Task: estimate the CHGNet 0.3.0 (machine-learned potential) result for B2 LuAu [Pm-3m] (+3% biaxial strain in the (001) plane, other dimensions held).
Answer: lowest optical phonon frequency at Γ (imaginary shown as negative) 22.47 cm-1

Q: What does DFT (r2SCAN) give for TaMo₂N₃ [P-62m]?
A: The lowest optical phonon frequency at Γ (imaginary shown as negative) is 164.3 cm-1, the phonon-limited in-plane resistivity ρab at 300 K is 28.85 μΩ-cm, the ρc (phonon-limited, 300 K) is 27.51 μΩ-cm, the λ is 0.840 and the electron mean free path at 300 K is 3.216 nm.

As measured, unstrained Sc (P63/mmc) has a resistivity of 70.9 μΩ cm (in the basal plane, 295 K, handbook value) and a resistivity of 26.9 μΩ cm (along c, 295 K, handbook value).
Q: What does DFT (PBEsol) give for alpha-scandium ([0001] axis strained uniaxially by -3%)?
A: The lowest optical phonon frequency at Γ (imaginary shown as negative) is 145.8 cm-1, the phonon-limited in-plane resistivity ρab at 300 K is 55.27 μΩ-cm, the ρc (phonon-limited, 300 K) is 20.74 μΩ-cm, the λ is 0.476 and the electron mean free path at 300 K is 2.599 nm.

Q: What does PET-OMat-S (machine-learned potential) give for Sr₂PdWO₆ [Fm-3m]?
A: The lowest optical phonon frequency at Γ (imaginary shown as negative) is -182.8 cm-1.